Calculated properties

r2SCAN+rVV10 predicts that monoclinic AsI in C2/m has an E above hull of 40 meV atom⁻¹, an atomisation energy per atom of 2.35 eV/atom, a volumetric mass density of 5.16 g cm⁻³ and a SOC-corrected formation energy of -0.086 eV/atom. r2SCAN+rVV10 predicts that orthorhombic FeCeRbS₃ in Cmcm has a V/N of 26.3 Å³/atom. r2SCAN+rVV10 gives monoclinic Mg₂Ba₃Sb₄ in C2/m (at T = 300 K) (remark: metallic, and in good metals electrons carry most of the heat; the lattice part leaves out scattering by electrons, so may be too high) an intragrain lattice thermal conductivity along a for a grain size of 100 nm of 1.4 W m-1 K-1, a grain-interior phonon thermal conductivity parallel to b at 100 nm grain size of 1.9 W m-1 K-1 and a c-axis lattice thermal conductivity of a single 100 nm grain of 1.4 W m-1 K-1. GGA-PBEsol predicts that CsRb3InHf2ZrSbO12 in P3m1 has a bulk modulus of 143 GPa. PET-OMat-S (machine-learned potential) gives orthorhombic Pd₂Sc₇Te₂ in Imm2 a frequency of the lowest Γ-point optical mode (negative values denote imaginary frequencies) of 66.85 cm⁻¹. r2SCAN+U predicts that PbVO3 in P4mm has a Bader partial charge averaged over Pb sites of 1.41 e, a Bader partial charge averaged over V sites of 2.13 e and a Bader partial charge averaged over O sites of -1.18 e. r²SCAN gives monoclinic Sr₆Si₂O in P2₁/c an electron effective mass of 1.20 m₀. r²SCAN predicts that monoclinic Au₄Pd₃Ti₂ in C2/m has a PDOS(EF) of titanium 3d orbitals per eV per atom of Ti of 0.89, a PDOS(EF) of palladium 4d orbitals per eV per atom of Pd of 0.20 and a PDOS(EF) of gold 5d orbitals per eV per atom of Au of 0.072. r2SCAN-L predicts that Mn substituting for Ru in CaRuRhC2 in I-4m2 (1 in 5) (remark: doubtful: it includes the strain energy of another functional's geometry) has an energy of substitution of -0.42 eV. r2SCAN+rVV10 with HSE06 band edges predicts that a Se-on-S antisite in orthorhombic Ba₄SeS₃ in Cmmm (atomic position 4e: 0.25, 0.25, 0) has a number of unpaired electrons (q = +1) of 1 and a number of unpaired electrons (q = 0) of 0.00. HSE predicts that orthorhombic Ta₂O₅ in Pbam has a calculated band gap of 4.59 eV. Experiment gives Ta2O5 (phase not stated) a band gap of 4.0 eV (n-type). r²SCAN gives monoclinic Sn₅PbS₆ in C2/m a mean S-site bond distance (CN = 6) of 2.918 angstrom. r2SCAN+rVV10 predicts that BaHfN₂(001) on InSe(0001) [P6̄m2] has an interfacial work of separation of 0.43 J m-2 and a smallest cross-interface atomic separation of 3.39 angstrom. r2SCAN+D4 predicts that tetragonal Al₂Se₅ in I4/m has a mean clamped-ion dielectric constant of 8.493 and an orientationally averaged refractive index in the long-wavelength limit of 2.914. r²SCAN gives tetragonal Ga₄AuPd in P4/mmm an ε2^inter(3 eV) of 15 and an ε2^inter(5 eV) of 3.9. r²SCAN gives CaY5Se6 in C2/m a lightness (L*) of 74, an a* (CIELAB colour) of 13, a b* value of 64 and a chroma (C*ab) of 65. optB86b-vdW gives Tl2In in P63/mmc a formation energy of 0.01 eV/atom. GGA-PBEsol predicts that Hf2FeZn3 in R-3m has a D(E) averaged from about 0.4 eV below to about 0.4 eV above EF of 0.882 states/eV per atom, a Voigt–Reuss–Hill shear modulus of 74.48 GPa, a VRH-averaged elastic modulus E of 188.1 GPa, a C11 of 218.8 GPa, a C12 of 95.60 GPa and a C13 of 81.36 GPa. optB86b-vdW predicts that tetragonal RhHf₂ in I4/mmm (remark: doubtful: it includes the strain energy of another functional's geometry) has a formation energy of -0.63 eV/atom. When RhHf2 (Fd-3m) is measured, the formation enthalpy is -201 kJ/mol. r²SCAN predicts that interstitial B in CoB in Pnma has an interstitial boron binding energy of -2.88 eV, a ΔV on adding one B atom of 9.0 Å3 and a difference in total cell magnetic moment (with minus without one interstitial B atom) of 0.00 Bohr magnetons. r2SCAN with HSE06 band edges predicts that an As vacancy in monoclinic Al₂GaAs₃ in Cc (Wyckoff 4a (0.37, 0.42, 0.12), at the chemical potential limit that most favors the defect) (remark: further charges may be stable) has a formation energy E_f of the defect with charge +3 for a Fermi level at the top of the valence band of 1.89 eV, a formation energy E_f of the defect with charge +2 for a Fermi level at the top of the valence band of 2.16 eV, a formation energy E_f of the defect with charge +1 for a Fermi level at the top of the valence band of 2.25 eV, a formation energy E_f of the defect with charge 0 for a Fermi level at the top of the valence band of 3.20 eV, a formation energy E_f of the defect with charge -1 for a Fermi level at the top of the valence band of 4.24 eV and a formation energy E_f of the defect with charge -2 for a Fermi level at the top of the valence band of 5.96 eV. r2SCAN+rVV10 predicts that CaLa2HfAs4 in P2/m has a ħω_p (intraband, unscreened) of 1.64 eV, a minimum unscreened ħω_p over polarizations of 1.48 eV, a lowest-energy plasmon of 11.19 eV, a solar absorptance αs (opaque) of 62 %, a T_vis of a 10 nm film of 39 % and a bandwidth of hyperbolic dispersion of 0.00 eV. r²SCAN gives orthorhombic TaLi₂O₃ in Fddd a cohesive energy with SOC of 5.76 eV/atom. HSE predicts that the (201̄) monoclinic WRb₂Br₆ surface in C2/m (RbBr₃ termination above W, from the bulk band edges) has a surface ionization potential (IP) of 5.74 eV. r2SCAN+rVV10 with HSE06 band edges gives Cmc21 Si2N2O(010) on P-3m1 Tm2O2S(0001), fit 3 (remark: 4f levels left out) a VBO (Si₂N₂O − Tm₂O₂S) of -0.0210 eV and a CBO (Si₂N₂O − Tm₂O₂S) of 2.50 eV. MS2 gives TlSe-type TlS a formation energy of -0.22 eV/atom. Experimentally, it has a formation enthalpy of -52.72 kJ/mol (298 K). HSE predicts that interstitial Li in orthorhombic Ca2Si in Pnma has a (+1/0) charge transition level above the VBM of 0.71 eV and a (+1/0) charge transition level below the CBM of 0.00 eV. r²SCAN predicts that InTa2Se2S2 in Imm2 has a C44 of 10.2 GPa, a C55 of 55.0 GPa and a C66 of 10.3 GPa. r²SCAN predicts that tetragonal ZnPd₂Ni in I4/mmm has an average Bader volume of Ni of 11.2 Å3, an average Bader volume of Pd of 15.9 Å3 and an average Bader volume of Zn of 10.8 Å3. r²SCAN gives HfTi3Rh2 in P4mm a DOS at the Fermi level (SOC included) of 0.46 per eV per atom and a cohesive energy with SOC of 5.72 eV/atom. r²SCAN predicts that orthorhombic AlNi₅La₁₂ in Immm has a nearest-neighbour Ni–Ni distance of 2.69 angstrom, a La–Ni nearest-neighbor distance of 2.77 angstrom and a La–Al nearest-neighbor distance of 3.51 angstrom. r²SCAN predicts that TaAu2 in P4/nmm has an average formation energy E_f for a vacancy set of 1.25 eV.